Simulation summary

Q: What does r2SCAN give for PbSnF8 [Cmmm]?
A: The density is 5.72 g/cm³, the energy above competing phases is 8 meV/atom and the cohesive energy is 3.64 eV/atom.

Q: What does r2SCAN give for UOsAl [Cmcm, orthorhombic]?
A: The largest atomic moment is 1.70 μB, the magnetisation is 0.38 T, the size of the spin polarisation at Fermi level is 35 % and the lead of parallel spins over the best other order is 23.6 meV per magnetic atom.

Task: estimate the r2SCAN+U result for RaFeO3 [R-3m, rhombohedral].
Answer: largest atomic moment 3.75 μB, magnetisation 0.42 T, size of the spin polarisation at Fermi level 100 % and lead of parallel spins over the best other order -19 meV per magnetic atom

Task: estimate the PBEsol result for NaCl-type LaTe (4.5 GPa).
Answer: density of states within about 0.2 eV of the Fermi level 0.629 states/eV per atom, mean Fermi velocity 6.962 10⁵ m/s, Drude plasma energy (mean over directions) 5.248 eV and resistivity times mean free path, ρλ (mean over directions) 13.12 10⁻¹⁶ Ω m²

Task: estimate the HSE06 result for Sb3TeI7 [P3m1, trigonal].
Answer: calculated band gap 2.01 eV

Task: estimate the rev-vdW-DF2 result for WI5Br [C2/m].
Answer: density 6.10 g/cm³, energy above competing phases 5 meV/atom and states at Fermi level 0.11 per eV per atom

Task: estimate the PBEsol result for CaCd2As2 [P-3m1, trigonal].
Answer: volume 23.5 Å³/atom
Experiment gives it a volume of 23.99 Å³/atom (diffraction).

Q: What does r2SCAN+rVV10 give for Cs2ZrO2F2 [I4/mmm]?
A: The density is 5.34 g/cm³, the energy above competing phases is 52 meV/atom and the cohesive energy is 5.39 eV/atom.

Task: estimate the r2SCAN result for Li2CdPb [Fm-3m].
Answer: energy of formation -0.30 eV/atom

Task: estimate the PBEsol result for NbP [I41md, tetragonal] (12 GPa).
Answer: change in volume -5.237 %

Q: What does r2SCAN give for Y3Au7In2 [I4/mmm, tetragonal]?
A: The volume is 20.6 Å³/atom.

Q: What does r2SCAN give for NiCuAl [P3m1, trigonal] (remark: without LO-TO splitting)?
A: The top optical phonon is 350 cm-1.